Calculations on inverse perovskite AlSc$_{3}$C with r2SCAN+rVV10 yield a volumetric mass density of 3.18 g cm⁻³, an energy relative to the most stable decomposition products of -143 meV/atom, a crystal binding energy relative to isolated atoms of 5.52 eV atom⁻¹ and a density of states at the Fermi energy of 0.09 per eV per atom. In the lab, ZnS (F-43m) shows a volume of 19.78 Å³/atom (diffraction). With Stillinger-Weber (force field), we obtain for zinc-blende ZnS a mean atomic volume of 19.7 Å³/atom. With r²SCAN, we obtain for orthorhombic VMg$_{2}$O$_{4}$ (Imma) a theoretical minimum vertical gap between the valence and conduction bands of 0.93 eV. With r²SCAN, we obtain for cubic NbAlPbSrO$_{6}$ (F$\bar{4}$3m) an E$_{form}$ of -2.83 eV atom⁻¹. With WC, we obtain for alpha-Zr (P63/mmc) a density of states within about 0.2 eV of the Fermi energy of 1.033 states/eV per atom and a mean carrier speed at the Fermi energy of 3.238 10⁵ m/s. With r²SCAN, we obtain for TaNbSi (P3m1) a lowest optical-branch frequency at the BZ center (negative for an imaginary mode) of 137.6 cm^-1, a basal-plane ρ$_{e}$-ph at 300 K of 18.41 μΩ·cm, a ρ$_{c}$ (phonon-limited, 300 K) of 28.68 μΩ·cm, an e-ph coupling constant of 0.442 and an electron MFP at 300 K of 7.769 nm. With GGA-PBE, we obtain for cubic OsMnTiSi (F$\bar{4}$3m) a largest site-resolved magnetic moment of 0.88 Bohr magnetons, a saturation magnetization of 0.19 T, a magnitude of the spin polarisation of the Fermi-level density of states of 63 % and an energy change from FM to the most stable non-FM ordering of 3 meV per magnetic atom. In experiments on GaN (P63mc), a = 3.19 Å (300 K) and the density is 6.1 g/cm³ (298 K). With GGA-PBEsol, we obtain for wurtzite GaN (P6$_{3}$mc) a lattice parameter a of 3.183 Å, a lattice constant c of 5.186 Å, a volumetric mass density of 6.112 g cm⁻³, an average nearest-neighbor distance ⟨d$_{NN}$⟩ of 1.946 Å, a minimum distance from N to its nearest neighbors of 1.946 Å and a maximum first-shell bond length around nitrogen of 1.953 Å.